Calculated properties

LuRuZn2 [I4/mmm] by PET-OMAD-S (machine-learned potential) → formation energy per atom -0.30 eV/atom
Sc4SiTe3 [I4/mmm] by r2SCAN → density of states at the Fermi energy including spin-orbit interaction 0.47 per eV per atom
LaH2I [R-3m], +4.5% shear deformation between [11-20] and [1-100] by HISS → calculated direct gap Eg,dir 3.659 eV
MgFeRu4Ga2 [P4/mmm] by r2SCAN → single-crystal elastic constant C11 367 GPa, single-crystal elastic constant C12 93.9 GPa, single-crystal elastic constant C13 155 GPa, single-crystal elastic constant C33 284 GPa, single-crystal elastic constant C44 139 GPa, single-crystal elastic constant C66 63.1 GPa
SrZrO3 (SZO) [Pnma], Nb-for-Zr substitution by DD-RSH-CAM → 300 K emission peak width (FWHM) for capture of a VBM hole by the 0 charge state 0.76 eV
K2NiP2O6 [R-3m] by r2SCAN+U → abs(CQ) for O 5.65 MHz, highest pure quadrupole resonance frequency of oxygen 1.67 MHz
BaNi5InP2 [P4/mmm] by r2SCAN → formation energy per atom -0.59 eV/atom
BiCrSnO6 [P42nm], calculated at 300 K by r2SCAN+U → phonon frequency below which 50% of the heat is carried 68 cm⁻¹, phonon frequency below which 90% of the heat is carried 156 cm⁻¹
Mg2Ag5Zn2 [P-6m2] by r2SCAN → reflectivity for light of wavelength 450 nm 66 %, reflectivity for light of wavelength 550 nm 79 %, reflectivity for light of wavelength 633 nm 81 %, reflectivity for light of wavelength 650 nm 81 %
Al2Ga2Se3STe2 [Cm], (1,1) superlattice by HSE06 → average nearest-neighbor distance around Al (CN = 4) 2.433 angstrom, average nearest-neighbor distance around Ga (CN = 4) 2.471 angstrom
Y3Cu6Sn5 [Immm] by anisotropic Eliashberg theory in r2SCAN → Tc (anisotropic Eliashberg, r2SCAN) 0.0 K
Ba6Y2PtRu3O18 [P3m1] by r2SCAN → 4d orbital population per Ru atom (occupied states) 5.6, centre of gravity of the occupied Ru 4d states with respect to the top of the valence band -4.55 eV, 2p orbital population per O atom (occupied states) 5.0, centre of gravity of the occupied O 2p states with respect to the top of the valence band -3.39 eV
Ba4SiGeTe4Se4 [Pm] by r2SCAN → volume per atom 34.9 A^3/atom
La6Cu6O17 [P312], calculated at 300 K by r2SCAN (remark: metallic, and in good metals electrons carry most of the heat; the lattice part leaves out scattering by electrons, so may be too high) → lattice thermal conductivity along the a axis 1.7 W m⁻¹ K⁻¹, κph ∥ b 1.7 W m⁻¹ K⁻¹, c-axis phonon thermal conductivity kph 1.7 W m⁻¹ K⁻¹
LaS (lanthanum monosulfide) [P63/mmc] by HSE06 → calculated band gap 0.00 eV [measured: LaS (Fm-3m): band gap 0 eV (a metal, no gap)]
cubic BaF2 (110)/matlockite-type PbBrF (001) junction by r2SCAN+rVV10 → W_sep 0.229 J m⁻², shortest nearest-neighbor distance across the interface 3.40 angstrom, interface dipole potential step ΔV -0.0525 eV